First-principles data

[PBEsol+DMFT at 600 K with a fixed double counting, paramagnetic] V3Ga2N (P4132), double counting: fixed, bands: pbesol, kelvin: 600: paramagnetic DMFT band gap = 0.0 eV, mass enhancement m*/m from DFT+DMFT = 1.32, γ per formula unit (DMFT) = 9.6 mJ/(mol K²), max. long-lived local moment mz (DMFT, PM phase) = 0.23 μB, largest DMFT instantaneous on-site magnetic moment (z component) = 1.83 μB
[r2SCAN+DMFT at 600 K with a fixed double counting, paramagnetic] ZrTiZnN (Cmcm): paramagnetic DMFT band gap = 0.0 eV, mass enhancement m*/m from DFT+DMFT = 1.07
[PBEsol+DMFT at 600 K with a fixed double counting, paramagnetic] YMnB (P4/nmm): paramagnetic DMFT band gap = 0.0 eV, mass enhancement m*/m from DFT+DMFT = 2.10, γ per formula unit (DMFT) = 23.3 mJ/(mol K²), largest DMFT instantaneous on-site magnetic moment (z component) = 2.23 μB, max. long-lived local moment mz (DMFT, PM phase) = 1.20 μB
[PBEsol+DMFT at 600 K with a fixed double counting, paramagnetic] In2Nb3S6 (P-62m): paramagnetic DMFT band gap = 0.0 eV, mass enhancement m*/m from DFT+DMFT = 1.09, γ per formula unit (DMFT) = 16.9 mJ/(mol K²), instantaneous local moment (DFT+DMFT) = 1.692 μB, long-time local moment from DMFT = 0.16 μB
[r2SCAN+DMFT at 600 K with a fixed double counting, paramagnetic] Co3Ni (Pm-3n), double counting: fixed, bands: r2scan, kelvin: 600: paramagnetic DMFT band gap = 0.0 eV, max. long-lived local moment mz (DMFT, PM phase) = 0.90 μB, largest DMFT instantaneous on-site magnetic moment (z component) = 1.62 μB
[r2SCAN+DMFT at 300 K with U = 6.6 eV and a fixed double counting, paramagnetic] schreibersite (triiron phosphide), u: 6.6, double counting: fixed, bands: r2scan, kelvin: 300: paramagnetic DMFT band gap = 0.0 eV, max. long-lived local moment mz (DMFT, PM phase) = 1.04 μB, largest DMFT instantaneous on-site magnetic moment (z component) = 2.09 μB
[PBEsol+DMFT at 600 K with J = 0.2 eV, paramagnetic] Dy2Mo2O7 pyrochlore, j: 0.2, double counting: following, bands: pbesol, kelvin: 600 (remark: 4f levels left out; 4f moments left out): paramagnetic DMFT band gap = 0.0 eV, mass enhancement m*/m from DFT+DMFT = 2.10, γ per formula unit (DMFT) = 54.6 mJ/(mol K²), max. long-lived local moment mz (DMFT, PM phase) = 1.02 μB, largest DMFT instantaneous on-site magnetic moment (z component) = 1.78 μB [measured: Dy2Mo2O7 (Fd-3m): band gap 0.17 eV (single crystal, 10 K, optical conductivity)]
[r2SCAN+DMFT at 600 K with a fixed double counting, paramagnetic] ZrTiC (Imma), double counting: fixed, bands: r2scan, kelvin: 600: paramagnetic DMFT band gap = 0.0 eV, mass enhancement m*/m from DFT+DMFT = 1.08, max. long-lived local moment mz (DMFT, PM phase) = 0.06 μB, largest DMFT instantaneous on-site magnetic moment (z component) = 1.54 μB